{"compound": "IrSe2", "space_group": "C2/m", "method": "r2SCAN", "volume [Å³/atom]": 19.5, "observed": "IrSe2 (Pnma): volume 19.35 Å³/atom (diffraction)"}
{"compound": "BaCO3", "space_group": "C2/m", "method": "r2SCAN", "formation energy [eV/atom]": -2.44, "observed": "BaCO3 (witherite, Pnma): formation enthalpy -1216.3 kJ/mol, or -2.5212 eV/atom (298 K)"}
{"compound": "CoNi2Ga", "space_group": "P4/mmm", "system": "-3% uniaxial strain along [001]", "method": "MACE-MPA-0 (machine-learned potential)", "volume [Å³/atom]": 11.5}
{"compound": "BaTiO3", "space_group": "Amm2", "system": "Nb at the Ti position (Nb_Ti)", "method": "DD-RSH-CAM", "remark": "further charges may be stable; By its imaginary polar vibration the perfect crystal would distort at 0 K, and these numbers are for the undistorted form", "zero phonon line (hole capture at charge 0) [eV]": 3.50, "relaxation energy (hole capture at charge 0) [eV]": 1.17, "mean phonon energy (hole capture at charge 0) [meV]": 79, "lower bound on the Huang Rhys factor (hole capture at charge 0)": 14.7, "classical barrier to nonradiative capture (hole capture at charge 0) [eV]": 1.16, "emission peak if radiative (hole capture at charge 0) [eV]": 2.33}
{"compound": "Sr2PI", "space_group": "R-3m", "method": "r2SCAN+rVV10", "electron mass (in the ab plane) [m_e]": 0.43, "electron mass (along c) [m_e]": 0.46}
{"compound": "MgHg4Te5", "space_group": "I-4m2", "method": "G0W0 from HSE06 with spin-orbit coupling", "inversion energy by G0W0 (negative if inverted) [eV]": 0.40, "margin of the class by G0W0 [eV]": 0.40}
{"compound": "Mg7Zn5", "space_group": "C2/m", "method": "r2SCAN", "elastic constant (C46) [GPa]": 2.9}
{"compound": "Os(0001) on ZnF2(110) (rutile structure)", "method": "r2SCAN+rVV10", "spacing [Å]": 2.06}
{"compound": "La3Pd4Cu4", "space_group": "Immm", "system": "+1.5% [100] uniaxial strain", "method": "PBEsol", "density of states within about 0.4 eV of the Fermi level [states/eV per atom]": 0.453, "energy relative to the unstrained cell [meV/atom]": 1.145, "uniaxial stress, positive in tension [GPa]": 1.360}
{"compound": "Mo2As3", "space_group": "C2/m", "method": "r2SCAN", "permittivity at 633 nm (ε1)": 11, "permittivity at 633 nm (ε2)": 16}
{"compound": "VMo3", "space_group": "Immm", "method": "r2SCAN", "lowest optical phonon at the zone centre (negative if imaginary) [cm⁻¹]": 185.2, "electron-phonon coupling constant λ": 0.252, "electrons' mean free path at 300 K [nm]": 17.84}
{"compound": "MnFe4Ga", "space_group": "P-1", "method": "r2SCAN", "elastic constant (C44) [GPa]": 118, "elastic constant (C55) [GPa]": 93.4, "elastic constant (C66) [GPa]": 89.3, "elastic constant (C14) [GPa]": 13.7, "elastic constant (C15) [GPa]": 45.4, "elastic constant (C16) [GPa]": -33.1}
{"compound": "C8H9BrF3NO", "space_group": "P1", "method": "r2SCAN+rVV10", "electrons per atom (filled shells, C 2p)": 2.6, "band centre from the valence band top (filled shells, C 2p) [eV]": -4.83, "electrons per atom (filled shells, H 1s)": 0.7, "band centre from the valence band top (filled shells, H 1s) [eV]": -4.94, "electrons per atom (filled shells, O 2p)": 4.7, "band centre from the valence band top (filled shells, O 2p) [eV]": -3.16}
{"compound": "K2IrF6", "space_group": "P-3m1", "method": "r2SCAN and HSE06", "strongest infrared line [cm-1]": 558, "strongest infrared line's intensity [km/mol]": 762, "total infrared intensity [km/mol]": 1508, "highest polar longitudinal frequency [cm-1]": 616}
{"compound": "Ag2GaSe3", "space_group": "Cc", "method": "r2SCAN+rVV10", "bulk modulus [GPa]": 60}
{"compound": "Y2SnTe4", "space_group": "C2/m", "method": "HSE06", "computed band gap [eV]": 0.87}